Computed values

| Crystal | Space group | System | Functional | Result | lab value |
|---|---|---|---|---|---|
| Ba2AcSbO6 | R-3 | - | r2SCAN+rVV10 | D<sub>calc</sub> 7.20 g cm⁻³; decomposition energy (negative if stable) -69 meV per atom; cohesive energy 5.70 eV/atom | - |
| O3-NaScO<sub>2</sub> | - | biaxially strained by -1% in the (0001) plane | PW91 | theoretical smallest valence-to-conduction band gap at the same k-point 4.637 eV | - |
| Cs<sub>2</sub>PbO<sub>3</sub> | Cmcm | - | HSE06 | formation energy from the elements -1.1 eV/atom | - |
| zinc-blende BP | F-43m | - | PBE0@PBE | theoretical electronic band gap 2.6 eV | band gap 2.0 eV (zinc blende) |
| HfO2 | P42/nmc | - | PBEsol | ε<sub>∞</sub> (isotropic average) 5.133; direction-averaged n(0) 2.266 | HfO2 (phase not stated): electronic permittivity 4 (refractive index squared), refractive index 2.08 (at 600 nm, 298 K) |
| RhB(10-13) surface | P6<sub>3</sub>/mmc | - | r2SCAN | surface formation energy 2.2 J m⁻² | - |
| Ba<sub>7</sub>CaYFe | P-3m1 | - | r2SCAN | D<sub>calc</sub> 3.52 g cm⁻³; cohesive energy 2.49 eV/atom | - |
| AlB2-type YB<sub>2</sub> | P6/mmm | biaxially strained by -0.75% in the (10-10) plane | PBEsol | frequency of the lowest Γ-point optical mode (negative values denote imaginary frequencies) 363.8 cm^-1; λ<sub>ep</sub> 0.376; electron mean free path at 300 K 10.33 nm | - |
| Na<sub>2</sub>SnO<sub>3</sub> | C2/c | - | r2SCAN | mean atomic volume 12 A^3/atom | - |
| Li<sub>3</sub>NbS<sub>4</sub> | P-43m | - | r2SCAN | D<sub>calc</sub> 1.80 g cm⁻³; decomposition energy (negative if stable) 50 meV per atom; cohesive energy 4.18 eV/atom | Li3NbS4 (rock salt): density 2.92 g/cm³ (powder, mechanochemically prepared, may contain amorphous phase, gas pycnometry) |
| La<sub>5</sub>Tl<sub>3</sub> | I4/mcm | - | r2SCAN | magnetic moment per atom 0.1 μ_B/atom | - |
| KHf<sub>4</sub>S<sub>8</sub> | F-43m | - | PBE | magnetic moment per atom 0.0 μ_B/atom | - |
| TaNb<sub>2</sub> | I4/mmm | - | r2SCAN | theoretical electronic band gap 0.0 eV | - |
| rock-salt RbBr | Fm-3m | - | a learned potential, quasi-harmonic to first order, on a structure that the potential relaxed and DFT didn't | MLIP-predicted CLTE at T = 300 K, averaged over the three axes 31.6 ppm/°C; average Grüneisen parameter at 300 K from a machine-learning potential 1.47; MLIP-predicted isochoric thermal pressure coefficient at 300 K 1.51 MPa/K; lattice thermal expansion coefficient (1/a)(da/dT) at 300 K with an ML potential 31.6 ppm/°C; linear thermal expansion coefficient along the b axis at 300 K from a machine-learned potential 31.6 ppm/°C; thermal expansion coefficient along the c axis at 300 K from a machine-learned potential 31.6 ppm/°C | linear thermal expansion coefficient 39 10⁻⁶/K (295 K, compiled room-temperature measurements), Grüneisen parameter 1.47 (300 K), linear thermal expansion coefficient 36.9 10⁻⁶/K (NaCl structure, 300 K, X-ray), linear thermal expansion coefficient 36.98 10⁻⁶/K (rock-salt, single crystal, 270 K, interferometry) |
| CsPbLuF6 | P-1 | - | PBE | theoretical electronic band gap 4.7 eV | - |
| Ti<sub>2</sub>AlC MAX phase | P6<sub>3</sub>/mmc | - | r2SCAN | theoretical electronic band gap 0.0 eV | band gap 0 eV (MAX phase, a metal, no gap) |